First-principles data

Within DFT-HSE06, orthorhombic francium cesium hydride (Fr2CsH3) in Cmcm is found to have a calculated least direct gap of 3.11 eV.
A (11-20) slab of trigonal Ni3Ga2Al intermetallic in P-3m1 was studied in the study of adsorption in the RPA (on RPBE's orbitals and structures), where its energy of CO on one atom less that at its best other site, in the RPA equals -0.34 eV.
Within r²SCAN+rVV10, monoclinic C4H10O3S in P21/c is found to have a calculated least direct gap of 5.02 eV.
Within DFT-r2SCAN, rhombohedral Sc4Ir2Al intermetallic in R-3m is found to have a states at the Fermi level of 0.53 per eV per atom.
Within r²SCAN + SOC, conduction-band electrons in trigonal YbMg2Bi2 intermetallic in P-3m1 (remark: The undoped crystal's own electrons and holes change the coefficient by 10 μV/K or more up to 10²⁰ per cm³ at 300 K, up to 10²⁰ at 600 K and up to 10²¹ at 900 K, and the second set's often at heavier doping and lower temperature too. Those values hang on the overlap, and on giving electrons and holes the same relaxation time. r2SCAN can close a real gap) is found to have a Seebeck coefficient at 900 K (doping 1e+18 per cm³) of -93 μV/K, a Seebeck coefficient at 900 K (doping 1e+19 per cm³) of -93 μV/K, a Seebeck coefficient at 900 K (doping 1e+20 per cm³) of -92 μV/K and a Seebeck coefficient at 900 K (doping 1e+21 per cm³) of -77 μV/K.
Within DFT-r2SCAN, a random solid solution of Hf0.75Zr0.25 in P63/mmc is found to have a volume of 23 Å³ per atom.
Within r²SCAN+rVV10 with HSE06 band edges, LaP(100) (Fm-3m) grown on Ba2In2O5(100) (Ima2) is found to have a valence offset (film less substrate) of -0.10 eV and a conduction offset (film less substrate) of -2.20 eV.
Within DFT-r2SCAN, rhombohedral Y4MgZn2Ga intermetallic in R-3m (remark: metallic, and in good metals electrons carry most of the heat) is found to have a bulk over shear modulus of 1.72, a longitudinal sound speed of 4.60 km/s, a transverse sound speed of 2.63 km/s, a mean sound speed of 2.92 km/s, a Debye temperature of 303 K and a minimum lattice thermal conductivity of 0.66 W/(m K).
monoclinic C2H6O2N4 in P21/c was studied in r²SCAN+rVV10, where its nearest neighbours (H–N) equals 1.02 Å and its nearest neighbours (C–O) equals 1.24 Å.
Within DFT-r2SCAN, monoclinic Al2Si2O7 in C2/c is found to have a share of the positive part of the expansion at 300 K that modes with a negative Grüneisen parameter cancel, by r2SCAN of 16 %, a mean linear thermal expansion at 300 K in the full quasi-harmonic approximation by r2SCAN of 2.2 10⁻⁶/K, a highest thermal expansion in any direction at 300 K by r2SCAN of 3.3 10⁻⁶/K, a lowest thermal expansion in any direction at 300 K by r2SCAN of 0.3 10⁻⁶/K and a thermal expansion along the least expanding axis at 300 K by r2SCAN of 0.3 10⁻⁶/K.
Within DFT-r2SCAN, hexagonal gadolinium copper tin sulfide (Gd3CuSnS7) in P63 (absolute temperature 600 K) is found to have a lattice thermal conductivity of 0.67 W/(m K), an isotopically pure lattice thermal conductivity of 0.68 W/(m K), a lattice thermal conductivity in 100 nm grains of 0.60 W/(m K), a lattice thermal diffusivity of 0.36 mm²/s, an isochoric heat capacity of 1.86 MJ/(m³ K) and a heat capacity weighted anharmonic linewidth percent of frequency of 4.9.
Within DFT-HSE06, orthorhombic GeS is found to have a calculated least direct gap of 1.70 eV and a calculated band gap with spin-orbit coupling of 1.68 eV. Experimentally, it has a smallest direct gap of 1.59 eV (single crystal, 295 K, photoreflectance) and a band gap of 1.69 eV (orthorhombic layered, 80 K, optical absorption).